Calculated properties

DFT-LDA run on AuCu3-type YIn3 (Pm-3m), -4.5% (001) biaxial strain finished: N(E) within ~0.2 eV of EF = 0.491 states/eV per atom, ΔE vs. the undeformed cell = 44.11 meV atom⁻¹, half-trace of the in-plane stress tensor (compression negative) = -6.875 GPa
DFT (PBEsol) run on w-BN (P63mc), -3% uniaxial strain along [11-20] (remark: without LO-TO splitting) finished: ω_max(Γ) = 1136 cm⁻¹ [measured: unstrained BN (hexagonal, AA' stacking, P63/mmc): highest zone-centre phonon = 1367 cm⁻¹ (infrared spectroscopy)]